DFT results

SbAsOSe2 [P21/c] was studied in r2SCAN+D4, where its E_f equals -0.55 eV atom⁻¹.
AgYS2 [R-3m] was studied in r2SCAN+rVV10, where its ρ_calc equals 5.13 g/cc, its signed distance to the hull of all other phases (positive above) equals 29 meV/atom and its atomization energy per atom equals 4.96 eV atom⁻¹.
Within PBEsol+DMFT at 600 K with a fixed double counting, Ni4KS4 [I4/m] (double counting: fixed, kelvin: 600) is found to have a share of the density of states projected onto magnetic ions at the poorer gap edge in dynamical mean-field theory (0 if there is no gap or a wide band sets it) of 0.0 %.
In the lab, FePd (P4/mmm) shows an ordered moment of 3.01 μB (for Fe, extrapolated from room temperature to 0 K, by neutron diffraction). In the lab, FePd (L1_0, P4/mmm) shows a saturation magnetisation of 1.37 T (298 K). L10 iron palladium was studied in DFT (r2SCAN), where its maximum on-site magnetic moment equals 3.26 μ_B, its μ_0M_s equals 1.49 T, its magnitude of the spin polarisation P at the Fermi energy equals 59 % and its energy gain of the FM state over the most stable alternative spin configuration equals 88 meV per magnetic atom.